Within r2SCAN+D4, omega-Zr (21-31) (P6/mmm) is found to have a γ_surf of 2.02 J m⁻². Experiment gives Zr (α (hcp), P63/mmc) a mean surface energy of 1.9 J/m².

Co2IrPt (R-3m) was studied in r²SCAN, where its shortest Co–Ir bond length equals 2.60 Å and its shortest Co–Pt bond length equals 2.65 Å.

Within PET-OMat-S (machine-learned potential), S2SeTeZn4 (C2/m) is found to have a VRH shear modulus G of 23.80 GPa, a VRH-averaged elastic modulus E of 62.79 GPa, a VRH Poisson's ratio of 0.319, an aggregate compressional wave velocity VP of 3.962 km/s, a vt (polycrystal) of 2.042 km/s and an elastic Debye temperature θD of 253.5 K.

Within r²SCAN, CaPtGe2 (Cmcm) is found to have a N(EF) of 0.30 per eV per atom.

anti-Ruddlesden–Popper As2Ba4O (I4/mmm) was studied in r2SCAN+rVV10, where its O 2p orbital occupancy per atom equals 5.3 and its normalized first moment of the occupied O 2p projected density of states about the VBM equals -2.79 eV.

Within PET-OMat-S+D3(BJ) (machine-learned potential), AlInTe3 (R3m) is found to have a formation energy from the elements of -0.29 eV/atom.

GaN2Sc (P3m1) (P = 6 GPa) was studied in GLLB-SC, where its conduction-band effective mass equals 0.24 mₑ.

Within rVV10, C18H12N2O2 (C2) is found to have a formation energy from the elements of -0.07 eV/atom.

Within r²SCAN, HP3-S2Si is found to have a C44 of 36.71 GPa, a VRH Poisson's ratio of 0.207, an aggregate compressional wave velocity VP of 5.109 km/s, a vt (polycrystal) of 3.106 km/s and an elastic Debye temperature θD of 363.1 K.

InSn2V9 (Cmcm) was studied in r²SCAN, where its atomic volume equals 15.5 A^3/atom.

Within r²SCAN, C4FeLa3 (C2/m) (remark: metallic, and in good metals electrons carry most of the heat) is found to have a Pugh's ductility index (B/G) of 2.55, a longitudinal speed of sound of 4.66 km/s, a shear wave velocity of 2.37 km/s, a Debye velocity of 2.65 km/s, a Debye temperature θD of 305 K and a theoretical minimum κL of 0.78 W m⁻¹ K⁻¹.

AuCsPS2Se (C2/m) (temperature: 300 K) was studied in r2SCAN+rVV10, where its phonon frequency at 50% of cumulative κ_lat (grain size 100 nm) equals 28 cm^-1 and its phonon frequency at 90% of cumulative κ_lat (grain size 100 nm) equals 72 cm^-1.

Ba3Ag2In3 (Cmcm) was studied in r²SCAN, where its avg. Bader charge (Ba) equals 1.14 e, its avg. Bader charge (Ag) equals -0.78 e and its avg. Bader charge (In) equals -0.62 e.

Within r2SCAN+rVV10, Nb4P2S21 (C2) is found to have an atomic volume of 23.1 A^3/atom.

Cl2Gd2Ge (P-3m1) was studied in r2SCAN+rVV10, where its highest spin moment in any atom-centred sphere equals 7.03 μ_B.

Within SG4, Ca2RhAuN (P4/mmm) is found to have a formation energy from the elements of -0.67 eV/atom.

Al2RuSc (P21/m) was studied in r²SCAN, where its elastic stiffness constant C46 equals 3.1 GPa.

defect chalcopyrite CdIn2Te4 (I-4) (at 300 K) was studied in r2SCAN+rVV10, where its lattice thermal conductivity equals 2.7 W m⁻¹ K⁻¹, its lattice thermal conductivity κl in the absence of isotopic disorder equals 2.7 W m⁻¹ K⁻¹, its lattice thermal conductivity at a grain size of 100 nm equals 1.6 W m⁻¹ K⁻¹, its lattice component of thermal diffusivity equals 2.3 mm²/s, its volumetric heat capacity at constant volume equals 1.14 MJ/(m³ K) and its heat-capacity-weighted relative anharmonic linewidth (% of phonon frequency) equals 1.2. Experiment gives CdIn2Te4 (I-4) a thermal conductivity of 1.2 W/(m K) (300 K).

Within r2SCAN+rVV10 and r2SCAN, CuIn5Te8 (P-42m) is found to have a wavenumber of the most intense infrared band of 171 cm^-1, an integrated molar absorption coefficient of the strongest IR band of 593 km/mol, a total intensity of the IR-active modes of 1795 km/mol and a highest LO frequency of the IR-active modes of 191 cm^-1.

Cd2MgSe4Zn (I-4) was studied in r2SCAN and r2SCAN+rVV10, where its ordinary index of refraction no (E ⊥ c) equals 2.407 and its index of refraction for c-polarized light equals 2.388.

Within r²SCAN, FeGa2Mn (013) (Pmmm) is found to have a γ_surf of 1.35 J m⁻².

C3Zr4 (C2/m) was studied in r²SCAN, where its λe-ph equals 0.32, its relative contribution of the three lowest phonon branches to λ equals 17 %, its superconducting Tc equals 0.00 K, its anisotropic superconducting transition temperature equals 0.11 K, its phonon-enhanced Sommerfeld coefficient equals 6.8 mJ/(K² mol of formula units) and its N_↑(EF) + N_↓(EF) equals 0.31 per eV per atom.

Au2Ba3P4 (C2/m) was studied in HSE06, where its calculated energy gap including spin-orbit interaction equals 0.00 eV.

Within SevenNet-0 (machine-learned potential), BaInPt2Sn (010) (P21/m) (film thickness 4.7 Å) is found to have a γ_surf of 0.47 J m⁻².

The (0001) surface of 2H-AgNiO2 (P63/mmc) (ending in Ag over O) was studied in r²SCAN, where its workfunction equals 5.01 eV.

Within r2SCAN+rVV10, Ac3Cl3N2 (Cmcm) is found to have an Ac 6d orbital occupancy per atom of 1.5, a normalized first moment of the occupied Ac 6d projected density of states about the VBM of -2.65 eV, an Ac 5f orbital occupancy per atom of 0.4, a normalized first moment of the occupied Ac 5f projected density of states about the VBM of -2.34 eV, a N 2p orbital occupancy per atom of 3.8 and a normalized first moment of the occupied N 2p projected density of states about the VBM of -1.03 eV.

The (11-20) surface of Ni2Pb (P63/mmc) (slab: large) was studied in RPBE, where its S adsorption energy (RPBE) equals -1.86 eV.

Within MACE-MPA-0+D3(BJ) (machine-learned potential), Br2I2MnPb (C2/m) (cell parameters taken from PbCdBr2I2) is found to have a frequency of the lowest Γ-point optical mode (negative values denote imaginary frequencies) of 39.82 cm^-1.

AlCdSbSe (R3m) (temperature: 600, bands: hse06, doping: 19) was studied in Boltzmann transport with scattering in proportion to the density of states (r2SCAN's bands fitted to HSE06's, with spin-orbit coupling), where its n-type Seebeck coefficient S (10¹⁹ cm⁻³, 600 K, DOS-proportional scattering) equals -102 μV K⁻¹ and its thermoelectric power for 10¹⁹ holes/cm³ at 600 K in the DOS scattering model equals 199 μV K⁻¹.

Within SevenNet-0 (machine-learned potential), CoNiSi2Zr (I-4m2) is found to have a frequency of the lowest Γ-point optical mode (negative values denote imaginary frequencies) of 123.3 cm^-1.

Within r2SCAN+U+rVV10, MnAl2Br2Cl6 (C2/m) is found to have a modulus of the aluminum nuclear quadrupole coupling e²Qq/h of 6.56 MHz, a highest pure quadrupole resonance frequency of aluminum of 1.93 MHz, an EFG Vzz (Br) of 28.0 ×10²¹ V/m², an asymmetry parameter η of the Br EFG tensor of 0.47, a modulus of the bromine nuclear quadrupole coupling e²Qq/h of 209 MHz and a highest pure quadrupole resonance frequency of bromine of 108 MHz.

Within r2SCAN+rVV10, CuAlTe2 (Pm) is found to have a calculated band gap of 1.08 eV. In the lab, CuAlTe2 (I-42d) shows a band gap of 2.06 eV (approximate).